First-principles data

Crystal, Space group, Case, Theory, Remark, Result, expt.
fluorite cadmium difluoride, No. 225, "(001) biaxial strain, ε = +2.25%", DFT (PBE), -, energy relative to the unstrained structure 6.707 meV/atom; mean in-plane stress (negative in compression) 3.821 GPa, -
LiBaAuBiP, P4/nmm, -, "phonons alone in r2SCAN, at 300 K", -, electron mean free path λ at 300 K (r2SCAN) 7.9 nm, -
Cd2LuCsTe4, No. 156, -, hybrid DFT (HSE06), -, calculated band gap 2.06 eV, -
LaFe2P4, I4/mmm, -, DFT (r2SCAN), -, net magnetization 0.00 μB per atom, -
Cl8O7, No. 1, -, r2SCAN+D4, -, volumetric mass density 2.17 g cm⁻³; ΔE vs. competing phases 211 meV/atom, -
In3Cs2Br9, No. 160, -, r2SCAN+rVV10, -, volumetric mass density 4.65 g cm⁻³; cohesive energy (E_coh) 2.94 eV/atom, -
BiBaLiTe, No. 139, -, r2SCAN+rVV10, -, width of the transparency window above the lowest plasmon 0.00 eV; chroma 30; L* colour parameter 51; CIELAB red–green component 30; yellowness (b*) -2, -
TlCrSnS4, Pm, -, hybrid DFT (HSE06), -, calculated band gap 1.23 eV, -
AlTaWTi, No. 216, -, EAM (force field), -, lowest optical phonon frequency at Γ (imaginary shown as negative) 127.7 cm-1, -
Mg2STe, No. 115, -, PET-MAD-S 1.6 (machine-learned potential), -, volume 27.7 Å3/atom, -
PtSrP, No. 194, -, anisotropic Eliashberg theory in PBEsol, -, Tc obtained by solving the anisotropic Eliashberg equations 3.0 K, -
NaAlS2, C2/c, -, r2SCAN+rVV10, -, lowest zone-center optical phonon frequency -27 cm-1; wavenumber of the highest vibrational mode at the Brillouin zone center with TO–LO splitting 532 cm-1, -
HgAgRbTe2, No. 62, -, r2SCAN+rVV10, -, shear modulus μ 15 GPa; elastic modulus (E) 40 GPa, -
PtTeI, Pmmn, -, r2SCAN+rVV10, -, net magnetization 0.00 μB per atom, -
YCCl, C2/m, -, r2SCAN+rVV10, -, volumetric mass density 3.82 g cm⁻³; ΔE vs. competing phases 17 meV/atom; cohesive energy (E_coh) 6.00 eV/atom; D(EF) 0.24 per eV per atom, -
WTa3N4, No. 44, "(010) biaxial strain, ε = -1%", DFT (r2SCAN), -, a-axis lattice constant 2.901 Å; unit-cell parameter b 11.57 Å; lattice constant c 5.007 Å; volumetric mass density 15.47 g cm⁻³; nearest-neighbor distance averaged over all atoms 2.203 Å; shortest bond length from Ta to its first coordination sphere 2.198 Å, -
pyrite-type ruthenium ditelluride, -, -, PET-OMAD-S (machine-learned potential), -, GH 69.87 GPa; VRH-averaged elastic modulus E 173.3 GPa; C11 227.1 GPa; C12 53.22 GPa; C44 60.35 GPa; Poisson's ratio (Hill) 0.240, -
K2Ta3Se9, Cm, no spin, DFT (r2SCAN), -, volume 30.7 Å3/atom, -
LB4, No. 2, gap: G0W0, the Bethe-Salpeter equation (on r2SCAN's bands), -, Eb^BSE (lowest singlet exciton) 1.749 eV; E(first bright exciton) − E(S1) 405 meV; energy difference ΔE between the first non-dark singlet state and the lowest singlet state 9 meV; total oscillator strength of the lowest bright exciton 0.15 per nm³; first bright exciton's oscillator strength in its most strongly absorbed polarisation 0.5 per nm³; ΔEST 278.0 meV, -
Ti2OF4, Immm, -, DFT (r2SCAN), -, volumetric mass density 3.77 g cm⁻³; cohesive energy (E_coh) 5.74 eV/atom; D(EF) 0.261 per eV per atom, -
hexagonal close-packed yttrium, -, under 1.5 GPa pressure, AM05, -, calculated band gap 0.00 eV, "Y (α, P63/mmc) at ambient pressure: band gap = 0 eV (a metal, no gap)"
layered lithium cobalt dioxide, -, -, r2SCAN+U, -, "electronic part of the relative permittivity (εel) 5.29; lowest optic-mode frequency ω_opt,min 248 cm-1; wavenumber of the highest vibrational mode at the Brillouin zone center with TO–LO splitting 712 cm-1; frequency ω for in-phase motion of lithium and its periodic copies 346 cm-1", -
zincblende indium monophosphide, No. 216, -, DFT (PBE), -, maximum zone-centre vibrational frequency of the computational cell 307.8 cm-1, -
Ca2SrI6, No. 162, -, PBEsol's harmonic phonons, -, zero-point renormalization of the band gap at fixed lattice parameters -147 meV; ΔEg(300 K) at fixed lattice parameters -348 meV, -
cubic boron monophosphide, -, uniaxially strained by +1% along [111], DFT (LDA), -, energy relative to the unstrained structure 1.487 meV/atom; uniaxial stress σ (positive in tension) 4.186 GPa, -
Ga2BiAs, P-4m2, -, r2SCAN+rVV10, -, localised surface plasmon Q factor (−ε1/ε2) for 1064 nm light 0.00; R(1064 nm) 44 %; luminous transmittance in daylight (10 nm film) 33 %; absolute reflectance anisotropy between polarizations at 1064 nm 3 points, -
orthorhombic magnesium silicon nitride, -, -, DFT (r2SCAN), -, volumetric mass density 3.15 g cm⁻³; ΔE vs. competing phases -215 meV/atom; cohesive energy (E_coh) 5.36 eV/atom, "density = 3140 kg/m³, or 3.14 g/cm³ (ceramic, 300 K)"
ZnSbAs, No. 24, -, hybrid DFT (HSE06), -, net magnetization 0.00 μB per atom, -
rock-salt NbC, Fm-3m, -, DFT (PBE), without LO-TO splitting, maximum zone-center phonon frequency (no LO-TO splitting) 519 cm-1, "zone-centre TO phonon = 17 THz, or 567 cm⁻¹ (zone-centre optical mode, TO and LO not distinguished)"
CaZn2P2, P-3m1, -2% uniaxial strain along [0001], PET-OMat-S (machine-learned potential), -, volume 19.2 Å3/atom, unstrained CaZn2P2 (P-3m1): volume = 19.31 Å³/atom (diffraction)
magnesium germanium nitride, No. 166, "(0001) biaxial strain, ε = +1.5%", PW91, doubtful, hole effective mass mh* harmonically averaged over directions 0.531 m_0, -
Re5W3Ta8S2, No. 99, -, r2SCAN+rVV10, -, volume 16.4 Å3/atom, -